DFT results

Formula; Space group; Case; Method; Calculated band gap [eV]; experimental value
CaLaIr intermetallic; I4mm; constrained to the CaLaNi lattice; DFT-HSE06; 0.00; -
W3Al8 intermetallic; C2/m; (100) face, 4.5 Å thick film; DFT-HSE06; 0.00; -
Na2InAsI6; R3; -; DFT-HSE06; 1.54; -
GeAs2Te4; R-3m; -; DFT-HSE06; 0.45; -
potassium manganese bromide (K4MnBr6); R-3c; -; DFT-HSE06; 4.77; -
TiCu intermetallic; Pmma; -; optB86b-vdW; 0.00; -
SiP; R-3m; -; BEEF-vdW; 1.13; SiP (Cmc21): band gap = 1.71 eV
Al48TiGe11O96; C2/m; -; DFT-HSE06; 4.67; -
calcium manganese nitride (Ca3MnN3); P63/m; -; DFT-HSE06; 1.33; -
Ba0.5Sr0.5Cu2O2; I41/amd; random alloy; DFT-HSE06; 2.84; -
Hg2Mg4S3Se3; P3m1; -; evGW0@PBEsol; 1.73; -
rubidium yttrium titanium selenide (Rb3Y3TiSe8); R-3m; -; DFT-HSE06; 1.77; -
Sr24MoSi7O8; Pm; -; DFT-HSE06; 0.63; -
K5CoO2Te; P4/mmm; -; DFT-HSE06; 2.23; -
gold indium sulfide (AuIn4S3); Pmmn; -; r²SCAN+rVV10; 0.00; -
TiIn intermetallic; P4/mmm; -; DFT-PBEsol; 0.00; -